DFT results

Formula	Space group	Functional	Remark	E_form [eV atom⁻¹]	experiment
Cu₇Ag	Fm3̄m	PBEsol	-	0.06	-
AgMg₃(CO₃)₄	C2	r2SCAN	-	-1.87	-
GaP	-	r2SCAN	-	-0.52	formation enthalpy -24.4 kcal/mol (sphalerite, 298 K, dissociation pressure)
BaB₆	Pm3̄m	RPBE	-	-0.42	formation enthalpy -79.6 kcal/mol (298 K)
SrCr2Sb2	P-3m1	LDA	-	0.14	-
Lu₂Al₃P₃S₃	Pmm2	PET-OMat-S (machine-learned potential)	-	-1.06	-
Ba2ZnSi2O7	C2/c	revPBE	-	-2.60	-
Ca₄Sc₂O₅	P3̄m1	r2SCAN	-	-2.80	-
SnVSe₂	R3̄m	r2SCAN	-	-0.62	-
RbKFeO₃	P1̄	r2SCAN+U	-	-1.59	-
Cs₆OCl₄	R3̄c	HSE06	-	-1.78	-
Sr4SeTe2S	Cmmm	PBEsol	-	-1.86	-
YbAl₂Si₂O₈	P3̄c1	r2SCAN	-	-3.20	-
IrGe	P4/nmm	HSE06	-	-0.16	IrGe (Pnma): formation enthalpy -66.21 kJ/mol (direct synthesis calorimetry)
Y₂ZnIn	P4/mmm	MS0	-	-0.53	-
FePdPt2	P4/mmm	LAK	doubtful: it includes the strain energy of another functional's geometry	-0.26	-
K₂AuSb	Cmcm	r2SCAN+rVV10	-	-0.58	-
Hf₂InN	R3̄m	rev-vdW-DF2	-	-1.10	-
Sr2Cu2ZnO2S2	I4/mmm	r2SCAN	-	-1.66	-
Ti₂PSn	P6₃/mmc	HSE06	doubtful: it includes the strain energy of another functional's geometry	-0.86	-
La2Pd3AgZn4	P-4m2	r2SCAN	-	-0.57	-
NbTi₂CN₂	Amm2	optB86b-vdW	doubtful: it includes the strain energy of another functional's geometry	-1.06	-
TaMoTe4	Pmn21	MS-PBEl	doubtful: it includes the strain energy of another functional's geometry	-0.31	-
FeNiP	Pnma	r2SCAN	-	-0.44	-